When SrCu2Ga3 in P6/mmm is calculated with r2SCAN+rVV10, the incompressibility is 83 GPa.
We ran r2SCAN+U on Ca2NiTiO6 in No. 148 and found that its in-plane (ab) hole effective mass is 2.4 m₀ and its effective hole mass along the crystallographic c axis is 4.0 m₀.
When Ca7In2Ga in C2/c is calculated with DFT-r2SCAN, the 5s orbital population per In atom (occupied states) is 1.6, the centre of gravity of the occupied In 5s states with respect to the Fermi energy is -5.23 eV, the 5p orbital population per In atom (occupied states) is 3.7, the centre of gravity of the occupied In 5p states with respect to the Fermi energy is -1.09 eV, the 4s orbital population per Ga atom (occupied states) is 1.7 and the centre of gravity of the occupied Ga 4s states with respect to the Fermi energy is -5.66 eV.
We ran DFT-r2SCAN on V5W4Fe in No. 123 and found that its cell volume per atom is 14 Å³/atom.
When In2Al in No. 15 is calculated with DFT-r2SCAN, the imaginary part of the interband dielectric function at 3 eV is 5.2 and the imaginary part of the interband dielectric function at 5 eV is 0.99.
We ran DFT (LDA) on Ga3AlAs4 in Amm2 and found that its cell volume per atom is 22 Å³/atom.
When Zr2AlSn3 in No. 38 is calculated with DFT-r2SCAN, the zirconium 4d density of states at the Fermi energy per eV per zirconium atom is 0.59, the aluminum 3p density of states at the Fermi energy per eV per aluminum atom is 0.15, the tin 5s density of states at the Fermi energy per eV per tin atom is 0.013 and the tin 5p density of states at the Fermi energy per eV per tin atom is 0.10.
We ran r2SCAN with spin–orbit coupling on CuNbO3 in C2/m (remark: The undoped crystal's own electrons and holes change the coefficient by 10 μV/K or more up to 10¹⁹ per cm³ at 900 K, and the second set's often at heavier doping and lower temperature too. Those values, of which some even have their sign reversed, hang on the gap, and on giving electrons and holes the same relaxation time. r2SCAN usually makes a gap too narrow. HSE06 gives these bands a gap of 2.19 eV; The holes are so heavy that they may hop rather than move in bands, which the calculation assumes) and found that its undoped Seebeck coefficient along the best-conducting direction at 600 K is -961 uV/K, its undoped Seebeck coefficient along the best-conducting direction at 900 K is -644 uV/K, its Seebeck coefficient S of the undoped material at 600 K along the axis of second-highest conductivity is -231 uV/K, its Seebeck coefficient S of the undoped material at 900 K along the axis of second-highest conductivity is 188 uV/K, its intrinsic Seebeck coefficient along the least conductive principal axis at 600 K is 618 uV/K and its intrinsic Seebeck coefficient along the least conductive principal axis at 900 K is 114 uV/K.
When ScSiBi4 in Cmcm is calculated with r2SCAN+rVV10, the D_calc is 8.48 g/cm3, the formation energy ΔE_cp relative to the most competing phases is 138 meV atom⁻¹, the cohesive energy E_c is 3.36 eV per atom and the N(E_F) is 0.51 per eV per atom.
We ran DFT-HSE06 on Fr2TaBr6 in Fm-3m and found that its calculated smallest direct gap is 1.40 eV.
We ran r2SCAN with spin–orbit coupling on n-type carriers in CuGaS2 in No. 31 (remark: The undoped crystal's own electrons and holes change the coefficient by 10 μV/K or more up to 10¹⁸ per cm³ at 300 K, up to 10¹⁹ at 600 K and up to 10¹⁹ at 900 K, and the second set's often at heavier doping and lower temperature too. Those values hang on the gap, and on giving electrons and holes the same relaxation time. r2SCAN can close a real gap. HSE06 gives these bands a gap of 0.73 eV) and found that its 900 K Seebeck coefficient when doped to 1e+18 carriers per cubic centimeter is -36 uV/K, its 900 K Seebeck coefficient when doped to 1e+19 carriers per cubic centimeter is -55 uV/K and its 900 K Seebeck coefficient when doped to 1e+20 carriers per cubic centimeter is -110 uV/K.
When L12 ZrRh3 in No. 221 ((111) biaxial strain, ε = +1.2%) is calculated with PET-MAD-S 1.6 (machine-learned potential), the lowest q = 0 optical phonon frequency ν_opt (minus sign if imaginary) is 145.1 cm⁻¹.
When ScAgZn in P63/mmc is calculated with DFT-r2SCAN, the shortest Ag–Zn distance is 2.60 Å and the shortest Sc–Ag distance is 3.02 Å.
We ran r2SCAN with HSE06 band edges on an O monovacancy (VO) in PoO2 in No. 225 and found that its E(2+/0) - E_VBM is 2.27 eV and its E_CBM - E(2+/0) is 0.31 eV.
When Ca2MgN2 in C2/m (-0.5% biaxial strain in the (001) plane) is calculated with DFT (LDA), the ΔE vs. the undeformed cell is 0.427 meV atom⁻¹ and the direction-averaged in-plane stress σ_ip (positive for tension) is -0.823 GPa.
When DyMnSi in No. 129 is calculated with DFT-r2SCAN (remark: 4f moments left out), the maximum magnetic moment on an individual atom is 3.57 Bohr magnetons, the μ_0M is 0.00 T, the modulus of the electron spin polarization P(E_F) is 0.00 % and the lowest energy among non-FM spin configurations, referenced to FM is -169 meV per magnetic atom. Experiment gives DyMnSi (Pnma) an ordered moment of 9.1 μB (for Dy, 2 K, powder neutron diffraction).